r2SCAN run on O1-nickel dioxide (P-3m1, no. 164) finished: volume = 10.2 Å3/atom
r2SCAN run on orthorhombic holmium molybdenum boride (HoMo3B7) (Pnma, no. 62) finished: volume = 9.9 Å3/atom; vs experiment: volume 9.96 Å³/atom (diffraction)
r2SCAN run on monoclinic scandium aluminum nitride (ScAlN2) (C2/m, no. 12) finished: volume = 10.0 Å3/atom
r²SCAN+D4 run on trigonal Sc2C (discandium carbide) (P-3m1, no. 164) finished: volume = 17.9 Å3/atom
optB88-vdW run on monoclinic potassium lithium tin sulfide (KLiSnS2) (C2/m, no. 12), at 4 gigapascals finished: volume = 22.9 Å3/atom
r2SCAN run on hexagonal cadmium beryllium oxide (Cd2BeO3) (P63/mcm, no. 193) finished: volume = 11.6 Å3/atom
HSE06 run on orthorhombic vanadium tantalum oxide (VTaO4) (F222, no. 22) (remark: not the ground state) finished: volume = 12.1 Å3/atom
r2SCAN run on Ti2Ta2C3 (R-3m) finished: volume = 11.7 Å3/atom
LDA run on CsRbTe2 (Pmc21), -2% biaxial strain in the (001) plane finished: volume = 38.0 Å3/atom
r2SCAN run on trigonal RhCaSbO6 (P-31c, no. 163) finished: volume = 13.0 Å3/atom
r2SCAN run on orthorhombic francium copper zirconium sulfide (FrCuZrS3) (Cmcm, no. 63) finished: volume = 24.8 Å3/atom
r2SCAN run on triclinic Ti6Zr3SbO20 (P1, no. 1) finished: volume = 10.8 Å3/atom
optB86b-vdW run on rhombohedral copper ruthenium sulfide (Cu3RuS8) (R-3, no. 148) finished: volume = 15.8 Å3/atom
HSE06 run on monoclinic magnesium lead tin sulfide (MgPb2SnS4) (P2/m, no. 10), uniaxial strain ε = +1.2% along [100] finished: volume = 24.0 Å3/atom
r2SCAN run on tetragonal GeSi4 (I-4m2, no. 119), at 0.5 gigapascals finished: volume = 20.5 Å3/atom
HSE06 run on trigonal RhIr2 intermetallic (P-3m1, no. 164) finished: volume = 13.8 Å3/atom